Ca1 Mg2 N2 [P-3m1, no. 164], -2.4% biaxial strain in the (0001) plane by DFT-HSE06 -> calculated band gap E$_{g}$ 3.44 eV [measured: unstrained Ca1 Mg2 N2 (trigonal P-3m1): band gap = 3.2 eV (powder, 300 K, diffuse reflectance)]
Na3Li3Hg2 [Pn-3m] by DFT-r2SCAN -> magnetization M 0.00 Bohr magnetons per atom
Cu1 O2 Sn1 [P4mm, no. 99], 2D slab, 1 layer by DFT (LDA) -> cleavage energy 0.41 J m⁻²
P-AuBr, +2.4% biaxial strain in the (001) plane, other dimensions held by PBE+D3(BJ) -> lowest optical phonon frequency at Γ (imaginary shown as negative) 19.17 cm^-1, direction-averaged optical dielectric constant 5.681, n$_{avg}$ (long-wavelength limit, mean over directions) 2.384